{"formula": "FeSn (hexagonal, P6/mmm, Z = 3)", "source": "lab-measured", "unit-cell volume [Å³]": 108.4}
{"formula": "Lu2Zn17 (R-3m, hexagonal axes, Z = 3, diffraction structure determination)", "source": "lab-measured", "unit-cell volume [Å³]": 903.3}
{"formula": "NiCr2O4 (spinel, Fd-3m, 56 atoms per cell)", "source": "lab-measured", "unit-cell volume [Å³]": 571.8}
{"formula": "Gd2GeB2O8 (Pbcn, 52 atoms per cell, 293 K, diffraction)", "source": "lab-measured", "unit-cell volume [Å³]": 554.9}
{"formula": "UBi2 (P4/nmm, 6 atoms per cell, X-ray powder diffraction)", "source": "lab-measured", "unit-cell volume [Å³]": 176}
{"formula": "CeGa (Cmcm, 8 atoms per cell)", "source": "lab-measured", "unit-cell volume [Å³]": 213.1}
{"formula": "Ho5Ir4Si10 (Sc5Co4Si10 type, P4/mbm, Z = 2)", "source": "lab-measured", "unit-cell volume [Å³]": 665.2}
{"formula": "Fe2SiO4 (Pnma, Z = 4, 296 K, diffraction)", "source": "lab-measured", "unit-cell volume [Å³]": 307}
{"formula": "C8H6EuNO8 (P-1, Z = 2, 93 K, diffraction)", "source": "lab-measured", "unit-cell volume [Å³]": 539.7}
{"formula": "U5Ge3 (Mn5Si3 type, P63/mcm, Z = 2)", "source": "lab-measured", "unit-cell volume [Å³]": 368}
{"formula": "Co2Ge (NiAs type, P63/mmc, Z = 2, composition may deviate from nominal)", "source": "lab-measured", "unit-cell volume [Å³]": 66.88}
{"formula": "C4H7 (P21/c, Z = 4, 150 K, diffraction)", "source": "lab-measured", "unit-cell volume [Å³]": 395.5}
{"formula": "TiBe2 (cubic Laves phase, Fd-3m, 24 atoms per cell, at low temperature)", "source": "lab-measured", "unit-cell volume [Å³]": 268.7}
{"formula": "Eu2TiO4 (K2NiF4 type, I4/mmm, Z = 2)", "source": "lab-measured", "unit-cell volume [Å³]": 189}
{"formula": "Fe2P (C22, P-62m, 9 atoms per cell)", "source": "lab-measured", "unit-cell volume [Å³]": 102.2}
{"formula": "H6PtC4S6 (P21/c, Z = 2, 100 K, diffraction)", "source": "lab-measured", "unit-cell volume [Å³]": 506.7}
{"formula": "AsPd3Pb2 (Cmc21, Z = 4, diffraction)", "source": "lab-measured", "unit-cell volume [Å³]": 472.5}
{"formula": "LaH2 (fluorite, Fm-3m, Z = 4, X-ray diffraction)", "source": "lab-measured", "unit-cell volume [Å³]": 182}
{"formula": "SrZn13 (NaZn13 type (D2_3), Fm-3c, 112 atoms per cell, X-ray diffraction)", "source": "lab-measured", "unit-cell volume [Å³]": 1833}
{"formula": "CeBPd3 (Pm-3m, Z = 1, diffraction)", "source": "lab-measured", "unit-cell volume [Å³]": 74.35}
{"formula": "LaAlO3 (rhombohedral perovskite, R-3c, hexagonal axes, Z = 6, single crystal, 300 K, hexagonal setting, single-crystal XRD)", "source": "lab-measured", "unit-cell volume [Å³]": 326.9}
{"formula": "BaSi2O5 (Pnma, Z = 4, powder XRD)", "source": "lab-measured", "unit-cell volume [Å³]": 483}
{"formula": "YMnO3 (P63cm, 30 atoms per cell, 200 K, diffraction)", "source": "lab-measured", "unit-cell volume [Å³]": 375.7}
{"formula": "BaTiO3 (P63/mmc, Z = 6, powder X-ray diffraction)", "source": "lab-measured", "unit-cell volume [Å³]": 396.7}
{"formula": "USi2Pd2 (I4/mmm, Z = 2, diffraction)", "source": "lab-measured", "unit-cell volume [Å³]": 176.7}
{"formula": "Bi4I2O5 (P21, 44 atoms per cell, diffraction)", "source": "lab-measured", "unit-cell volume [Å³]": 945.1}
{"formula": "YTe (Fm-3m, Z = 4, diffraction)", "source": "lab-measured", "unit-cell volume [Å³]": 226.4}
{"formula": "Co3S4 (H1_1 (spinel type), Fd-3m, Z = 8, diffraction)", "source": "lab-measured", "unit-cell volume [Å³]": 835.9}
{"formula": "PbFCl (matlockite, P4/nmm, 6 atoms per cell, single crystal, X-ray rotation and Laue)", "source": "lab-measured", "unit-cell volume [Å³]": 121.4}
{"formula": "K3UF7 (I41/a, 88 atoms per cell, diffraction)", "source": "lab-measured", "unit-cell volume [Å³]": 1559}
{"formula": "Co2MnSn (Fm-3m, 16 atoms per cell, polycrystal, X-ray diffraction)", "source": "lab-measured", "unit-cell volume [Å³]": 214.6}
{"formula": "Ho2Pd2Pb (P4/mbm, 10 atoms per cell, diffraction)", "source": "lab-measured", "unit-cell volume [Å³]": 217.6}